Simulation summary

At the r2SCAN level, Na₃MoO₃F₃ (space group R3) (biaxially strained by -1.5% in the (0001) plane) shows a volume of 12.9 Å³ per atom. Experiment gives unstrained Na3MoO3F3 (R3) a volume of 13.31 Å³/atom (diffraction).

At the SevenNet-l3i5 (machine-learned potential) level, Rh₂ZnGe (space group P4/mmm) shows a volume of 14.0 Å³ per atom.

According to r2SCAN, FeCo5Ga2 (space group P4/mmm) has a volume of 11.5 Å³ per atom.

According to r2SCAN, CaPd₂Sb (space group R3̄m) has a volume of 21.7 Å³ per atom.

According to rev-vdW-DF2, ZrTaNbReS8 (space group Cm) has a volume of 19.4 Å³ per atom.

At the r2SCAN level, Y₄Rh₃Au (space group P4/mmm) shows a volume of 20.7 Å³ per atom.

At the SevenNet-0 (machine-learned potential) level, Mg₂SnS₄ (space group I4̄2m) (biaxially strained by +2.4% in the (100) plane) shows a volume of 26.2 Å³ per atom.

At the r2SCAN level, TaNiRhPt (space group I4̄m2) shows a volume of 14.2 Å³ per atom.

According to MACE-MPA-0 (machine-learned potential), RbSeO₂F (space group P2₁/m) has a volume of 22.7 Å³ per atom.

At the r2SCAN level, SrCa4Pt2 (space group P21/m) shows a volume of 30.2 Å³ per atom.

At the optB88-vdW level, MnP-type palladium monosilicide (biaxially strained by -1% in the (001) plane) shows a volume of 15.2 Å³ per atom. Experimentally, unstrained PdSi (Pnma) has a volume of 14.65 Å³/atom (diffraction).

According to PBEsol, IrCo₃ (space group Imm2) (biaxially strained by -1.6% in the (001) plane) has a volume of 11.2 Å³ per atom.

At the r2SCAN level, Ti4CoGa (space group P4/mcc) shows a volume of 15.7 Å³ per atom.

At the MACE-MPA-0 (machine-learned potential) level, Ag₄Zn (space group C2/m) shows a volume of 17.4 Å³ per atom.

At the r2SCAN+rVV10 level, K₂CeAu₂Se₄ (space group C2/m) shows a volume of 26.1 Å³ per atom.

According to r2SCAN, V₂Mn₃Ru₃ (space group R3m) has a volume of 13.5 Å³ per atom.